When Ti9Mn2Ru18B8 (P4/mbm, Z = 2, 298 K) is measured, the cell volume V is 913.9 Å³. When Cr2Zr (MgZn2 type (C14), P63/mmc, 12 atoms per cell, low-temperature phase) is measured, the cell volume V is 185.5 Å³. When BN (zincblende, F-43m, Z = 4, 298 K) is measured, the cell volume V is 47.24 Å³. Researchers measured KAlSiO4 (P31c, 14 atoms per cell, diffraction) and found that its cell volume V is 200.5 Å³.